- cubic pyrochlore silver antimonate, r2SCAN-optimized structure: r²SCAN with spin-orbit coupling calculated Eg (direct) 0.82 eV; vs measured: band gap = 2.3 eV (powder, spectroscopic ellipsometry)
- tellurite (tellurium dioxide): HSE06 hybrid DFT calculated Eg (direct) 3.29 eV; vs measured: optical gap = 3.7 eV (optical absorption)
- xenotime-type lutetium phosphate: HSE06 hybrid DFT calculated Eg (direct) 8.00 eV; vs measured: optical gap = 8.6 eV (host exciton creation energy)
- C19H17ClO2 (P-1): HSE06 hybrid DFT calculated Eg (direct) 3.97 eV, calculated SOC-corrected band gap 3.91 eV
- C10H8O4N6 (P-1): HSE06 hybrid DFT calculated Eg (direct) 3.71 eV, calculated SOC-corrected band gap 3.71 eV
- GdSbBr6 (C2): r²SCAN+rVV10 calculated Eg (direct) 2.74 eV, calculated SOC-corrected band gap 2.51 eV
- GaN (I432): HSE06 hybrid DFT calculated Eg (direct) 2.56 eV; vs measured: GaN (P63mc): band gap = 3.4 eV (bulk)
- C24H14 (P21/c): HSE06 hybrid DFT calculated Eg (direct) 1.37 eV, calculated SOC-corrected band gap 1.29 eV
- cubic copper(I) nitride: vdW-DF3-opt2 calculated Eg (direct) 0.75 eV; vs measured: Cu3N (Pm-3m): smallest direct gap = 2.15 eV (film, direct, activated reactive evaporation)
- Sc2Te3 (R-3c): HSE06 hybrid DFT calculated Eg (direct) 1.10 eV, calculated SOC-corrected band gap 0.70 eV, calculated lowest direct bandgap including spin-orbit interaction 0.82 eV
- RbMgUCl6 (P-31c): r²SCAN+U calculated Eg (direct) 2.56 eV, calculated SOC-corrected band gap 2.28 eV
- AuGaSe2 (I-42m): HSE06 hybrid DFT calculated Eg (direct) 2.27 eV, calculated SOC-corrected band gap 2.09 eV, calculated lowest direct bandgap including spin-orbit interaction 2.25 eV
- K2LiHoCl6 (P21/c): HSE06 hybrid DFT (remark: 4f levels left out) calculated Eg (direct) 6.88 eV
- RbPuGeSe3 (P21/m): HSE06 hybrid DFT calculated Eg (direct) 1.29 eV
- C6H14CuN2O6 (P21): HSE06 hybrid DFT calculated Eg (direct) 3.95 eV
- BaSnTeO6 (P312): HSE06 hybrid DFT calculated Eg (direct) 4.74 eV, calculated SOC-corrected band gap 4.65 eV, crystal density 5.58 g/cm3, formation energy ΔEcp relative to the most competing phases -41 meV per atom